zinc-blende BP, at 5 GPa by PET-OMAD-S (machine-learned potential) → volume 11.2 A^3/atom [expt.: BP (F-43m) at ambient pressure: volume = 11.68 Å³/atom (diffraction)]
Y2Co8GaAl [Cmmm] by PBEsol → volume 13.7 A^3/atom
MgMn2Ni3Sb3 [Imm2] by r2SCAN → volume 17.4 A^3/atom
Te2Br [I4/mmm] by rev-vdW-DF2 → volume 40.7 A^3/atom [expt.: Te2Br (Pnma): volume = 31.98 Å³/atom (diffraction)]
SrNiSi [P4/nmm] by r²SCAN+rVV10 → volume 23.1 A^3/atom
Tl3V5O14 [P31m] by r2SCAN → volume 15.8 A^3/atom [expt.: volume = 15.29 Å³/atom (296 K, diffraction)]
stishovite (SiO2), at 5 GPa by rigid-ion Morse (force field) → volume 8.2 A^3/atom [expt.: SiO2 (P42/mnm) at ambient pressure: volume = 7.75 Å³/atom (diffraction)]
WNiP [P-62m] by PBE → volume 12.4 A^3/atom